Crystal; Symmetry; System; observed; Method; Remark; Result
TlCoGaO4; No. 74; -; -; r2SCAN+U; -; "field gradient Vzz (Ga) 1.59 ×10²¹ V/m²; field gradient's asymmetry (Ga) 0.70; quadrupole coupling size (Ga) 6.57 MHz; highest NQR line (Ga) 3.54 MHz"
TaB2(10-11) (P6/mmm)/GaP(110) (F-43m); -; -; -; r2SCAN+rVV10; this method failed a lab check: work of separation; work of separation 1.44 J/m²
C7H13EuN2O12; No. 2; -; -; r2SCAN+rVV10; -; "elastic constant (C45) -1.4 GPa; elastic constant (C46) -1.2 GPa; elastic constant (C56) 0.2 GPa"
Mo2Se3Te; C2/m; -; Mo2Se3Te (alloy, P63/mmc): optical gap = 1.42 eV (1 layer, photoluminescence peak); HISS+SOC; -; "calculated smallest direct gap 1.529 eV; hole mass (harmonic mean over directions) 0.988 m_e"
Na2NpCl6; No. 136; -; -; r2SCAN+rVV10; -; volume 27.5 Å³/atom
CaInSn4; Immm; -; -; MACE-MPA-0 (machine-learned potential); doubtful: it relaxed to a cell whose proportions differ from the given one's by over 8%; bulk modulus 36 GPa
Sc7Ni2Te2; No. 44; -; -; r2SCAN; -; energy of formation -0.69 eV/atom
alpha-BeCl2; No. 72; -; volume = 22.58 Å³/atom (diffraction); PET-OMATPES (a learned potential that was trained on r2SCAN), at its own relaxed structure and not DFT's; -; volume 23.6 Å³/atom
Ca3Ni4In4; I-43m; (211) surface, ending in Ca (out of CaNiIn) over In and, on the other side, ending in NiIn (out of CaNiIn) over 2 Ni; -; r2SCAN; -; "mean surface energy 1.05 J/m²; mean tensile surface stress averaged over directions 1.1 N/m"
amorphous Al50N50; -; niobium on the aluminum site, mean across sites; -; HSE06; "this method missed its lab check in oxides; a learned potential made the glass"; "vertical level above valence band (charge +2 to +1) 2.55 eV; vertical level below conduction band (charge +2 to +1) 0.96 eV; vertical level above valence band (charge +1 to +2) 0.60 eV; vertical level below conduction band (charge +1 to +2) 2.92 eV; vertical level above valence band (charge +1 to 0) 3.27 eV; vertical level below conduction band (charge +1 to 0) 0.25 eV"
Mg3Ga2O6; No. 160; (0001)-plane biaxial strain: -0.8%; -; PBEsol; -; "energy relative to the unstrained cell 1.337 meV/atom; mean in-plane stress, positive in tension -2.437 GPa"
Ti2GeSi3; No. 5; -; -; LDA; -; density of states within about 0.2 eV of the Fermi level 0.380 states/eV per atom
LiMg14InSeS15; No. 8; -; -; HSE06; -; "calculated band gap with spin-orbit coupling 3.85 eV; density 2.32 g/cm³; energy above competing phases 25 meV/atom"
MnTiO3; No. 63; at T = 300 K; -; r2SCAN+U; -; "cubic forces at classical thermal displacements percent of harmonic 15; four phonon percent of heat carrying phonons scattering 23; tunnelling percent of conductivity 6"
Pd5Sn; No. 12; indium on the palladium site (site 3 of 3), substitution level 1/30; -; r2SCAN; -; substitution energy -0.64 eV
calcite-type MgCO3; -; aluminum on the magnesium site; -; r2SCAN with HSE06 band edges; further charges may be stable; "transition level above valence band (+1/0) 6.34 eV; transition level below conduction band (+1/0) 0.82 eV"
YRhCuZn; No. 216; -; -; HSE06; -; "elastic constant C44 4.24 GPa; Poisson's ratio (Hill average) 0.480; longitudinal speed of sound in a polycrystal 3.737 km/s; transverse speed of sound in a polycrystal 0.732 km/s; elastic Debye temperature 97.02 K"
Zr2CoAl8; No. 123; -; -; r2SCAN; -; volume 16.4 Å³/atom
rock salt TaC; -; -; electron–phonon coupling constant = 0.65 (rock salt, powder, by McMillan's formula, specific heat and Tc with McMillan formula), superconducting temperature = 10.35 K (B1 (NaCl type), about 0% nonmetal vacancies); r2SCAN; -; "electron phonon coupling lambda 0.96; three lowest branches share of lambda 81 %; superconducting temperature 11 K; superconducting temperature anisotropic 12 K; superconducting temperature by McMillan's formula 13 K; superconducting temperature by Allen and Dynes formula 13 K"
FeIr3; P4/mmm; +2.25% biaxial strain in the (001) plane; -; PBEsol+SOC; -; "density of states within about 0.4 eV of the Fermi level 1.108 states/eV per atom; largest spin moment on one atom 2.417 μB; largest orbital moment on one atom, in size 0.117 μB"
PbZnBP2O9; No. 2; -; -; r2SCAN; -; "elastic constant (C44) 51.3 GPa; elastic constant (C55) 30.0 GPa; elastic constant (C66) 25.3 GPa; elastic constant (C14) -1.3 GPa; elastic constant (C15) -0.3 GPa; elastic constant (C16) 3.6 GPa"
HgBe2S2Se; No. 160; -; -; HISS+SOC; -; bulk modulus 77 GPa
V4Mo2O13; No. 1; -; -; r2SCAN+U; -; "mean field temperature 206 K; Curie Weiss temperature 166 K"
Ca3Y3Ge4; No. 38; -; -; r2SCAN; -; "reflectance (450 nm) 45 %; reflectance (550 nm) 44 %; reflectance (633 nm) 43 %; reflectance (650 nm) 43 %"
GdHoCu2O2S2; No. 99; -; -; r2SCAN; 4f levels left out; "energy above hull 28 meV/atom; density 7.46 g/cm³; net moment without the 4f moments of Ho 0.00 μB per formula unit"
HfZr2NbZn8; No. 160; -; -; r2SCAN; -; bulk modulus 125 GPa
BaCO3; Pmmn; interstitial H; -; HSE06; -; "transition level above valence band (+1/-1) 3.52 eV; transition level below conduction band (+1/-1) 2.96 eV"
CaNiAl2; Cmcm; -; -; r2SCAN; -; volume 18.6 Å³/atom
LaPO4; No. 63; at T = 600 K; -; r2SCAN; -; "lattice thermal conductivity within one 100 nm grain (a) 2.9 W/(m K); lattice thermal conductivity within one 100 nm grain (b) 3.3 W/(m K); lattice thermal conductivity within one 100 nm grain (c) 3.0 W/(m K)"
LaCoPoO6; P312; +3% biaxial strain in the (0001) plane; -; r2SCAN; -; "lowest optical phonon at the zone centre (negative if imaginary) 113.1 cm⁻¹; mean electronic relative permittivity 6.397; long-wavelength refractive index (mean over directions) 2.529"
Pd8Sn2Bi; No. 12; -; -; r2SCAN; -; "nearest neighbours (Pd–Sn) 2.66 Å; nearest neighbours (Pd–Bi) 2.77 Å"
Ni5PdSn2; No. 139; -; -; PBEsol; -; "density of states within about 0.4 eV of the Fermi level 0.817 states/eV per atom; energy of mixing from Pd3Sn and Ni3Sn in the Pm-3m structure 31.16 meV/atom; shear modulus (Hill average) 84.03 GPa; Young's modulus (Hill average) 219.5 GPa; highest zone-centre vibration of the computed cell 278.1 cm⁻¹; Poisson's ratio (Hill average) 0.306"